First-principles data

| compound | symmetry | system | method | remark | result | experiment |
|---|---|---|---|---|---|---|
| tetragonal AmRa$_2$S$_6$ | P4$_2$/nmc | - | r²SCAN+rVV10 | - | basal-plane hole effective mass 0.82 m0 | - |
| tetragonal CsIrP | P4/nmm | - | r²SCAN+rVV10 | - | DOS at the Fermi level (SOC included) 0.35 per eV per atom | - |
| Ca2Rh4InGa3 | P-4m2 | - | DFT (r2SCAN) | metallic, and in good metals electrons carry most of the heat | ratio of bulk modulus to shear modulus 4.04; longitudinal sound velocity 4.50 km s⁻¹; shear wave velocity 1.94 km s⁻¹; average sound speed v$_{avg}$ 2.19 km s⁻¹; Θ$_D$ 245 K; amorphous limit of the lattice thermal conductivity 0.66 W/m-K | - |
| cubic BrLi$_6$O$_5$P | F$\bar{4}$3m | +0.5% isotropic strain within the (001) plane | hybrid DFT (HSE06) | - | volume 11.0 A^3/atom | - |
| trigonal Ca$_6$OSn$_2$ (10$\bar{1}$0) | P$\bar{3}$m1 | 11.9 Å thin film | MACE-MPA-0 (machine-learned potential) | - | surface energy 0.68 J/m² | - |
| monoclinic O$_9$Sr$_3$W$_2$ (113) | C2/c | - | DFT (r2SCAN) | - | surface ionisation energy 6.90 eV | - |
| CeRhSn2 | Cmcm | - | DFT (r2SCAN) | - | average volume of cerium atoms by Bader partitioning 22.5 Å³; average volume of rhodium atoms by Bader partitioning 22.7 Å³; average volume of tin atoms by Bader partitioning 25.1 Å³ | - |
| monoclinic Cu$_2$HfSeTe$_2$ | C2/m | H$_\text{i}$, under the most favorable growth conditions for the defect | r²SCAN with HSE06 band edges | - | charge-state +1 formation energy (E$_F$ at the VB maximum) 1.75 eV; charge-state 0 formation energy (E$_F$ at the VB maximum) 1.94 eV; charge-state -1 formation energy (E$_F$ at the VB maximum) 2.32 eV | - |
| Ag2B4O7 | P-1 | - | r²SCAN shifted to the HSE06 gap | - | direct absorption onset at α = 1 μm⁻¹ 4.50 eV; calculated absorption onset relative to the band gap 0.52 eV; direct absorption onset at α = 10 μm⁻¹ 6.08 eV; optical absorption coefficient for vertical transitions at a wavelength of 589 nm 0.00 per μm; photovoltaic efficiency limit of a 0.5 μm film from direct optical transitions 0.0 % | - |
| hexagonal CCaCsFO$_3$ | P$\bar{6}$m2 | - | SevenNet-0 (machine-learned potential) | - | volume 16.8 A^3/atom | CCaCsFO3 (P-62m): volume = 16.19 Å³/atom (293 K, diffraction) |
| monoclinic C$_{34}$H$_{28}$CaN$_2$O$_8$P$_2$ | C2 | - | hybrid DFT (HSE06) | - | calculated minimum direct band gap 3.81 eV; calculated electronic band gap E$_g$ with SOC included 3.66 eV | - |
| cubic FeH$_6$Sr$_2$ | Fm$\bar{3}$m | - | DFT (r2SCAN) | - | calculated bandgap energy 1.86 eV | - |
| monoclinic F$_7$GdZr | P2$_1$ | - | r²SCAN shifted to the HSE06 gap | - | direct absorption onset at α = 1 μm⁻¹ 8.53 eV; calculated absorption onset relative to the band gap 0.08 eV; direct absorption onset at α = 10 μm⁻¹ 9.15 eV; optical absorption coefficient for vertical transitions at a wavelength of 589 nm 0.00 per μm; photovoltaic efficiency limit of a 0.5 μm film from direct optical transitions 0.0 % | - |
| monoclinic O$_9$P$_3$Y | P2$_1$/m | - | DFT (r2SCAN) | - | ratio of bulk modulus to shear modulus 2.32; longitudinal sound velocity 5.53 km s⁻¹; shear wave velocity 2.89 km s⁻¹; average sound speed v$_{avg}$ 3.24 km s⁻¹; Θ$_D$ 395 K; amorphous limit of the lattice thermal conductivity 1.1 W/m-K | - |
| cubic AgBr$_6$CeCs$_2$ | Fm$\bar{3}$m | - | r²SCAN+U | - | closest Ag–Br contact distance 2.84 Å; closest Ce–Br contact distance 2.89 Å; closest Cs–Br contact distance 4.05 Å | - |
| La4Pt3Au | Pmm2 | - | DFT (r2SCAN) | doubtful: it includes the strain energy of another functional's geometry | formation enthalpy -1.16 eV/atom | - |